Simulation summary

r2SCAN run on trigonal K4LiSn2N3 (P31m) finished: volume = 20.5 Å3/atom
r2SCAN run on B2 ScAg (Pm-3m) finished: volume = 20.0 Å3/atom; vs experiment: volume = 19.86 Å³/atom (diffraction)
r2SCAN run on monoclinic La6RuPt3 (P2_1/c) finished: volume = 29.7 Å3/atom
PBEsol run on hexagonal plutonium(III) bromide (P6_3/m) finished: volume = 28.1 Å3/atom
r2SCAN run on tetragonal SrHg2CdF8 (I-4m2) finished: volume = 14.4 Å3/atom
r2SCAN+rVV10 run on triclinic AlNbMoO7 (P-1) finished: volume = 11.0 Å3/atom
PET-MAD-S 1.6 (machine-learned potential) run on Li2MgZrSeS3 (Pm) finished: volume = 18.6 Å3/atom
PET-OMAD-S (machine-learned potential) run on Al3Mo2Cu (P4/mmm), -2% biaxial strain in the (001) plane finished: volume = 14.3 Å3/atom
r2SCAN run on Y4O5Se (P-3m1) finished: volume = 15.3 Å3/atom
rMS-RPBEl run on monoclinic Mg4STe3 (Cm), +1% isotropic strain within the (001) plane finished: volume = 32.0 Å3/atom
TM run on tetragonal Pb3SnSe4 (I4/mmm) finished: volume = 28.3 Å3/atom
r2SCAN run on PtAu14In (Amm2) finished: volume = 17.6 Å3/atom
PET-OMat-S (machine-learned potential) run on MgCu2GeTe4 (Amm2) finished: volume = 29.4 Å3/atom
r2SCAN+rVV10 run on tetragonal Tl4BaTe3 (P4/ncc) finished: volume = 35.3 Å3/atom
r2SCAN run on orthorhombic Ga3InNAs3 (Pmm2) finished: volume = 20.6 Å3/atom
HSEsol run on cubic LiLuPtGe (F-43m) finished: volume = 16.1 Å3/atom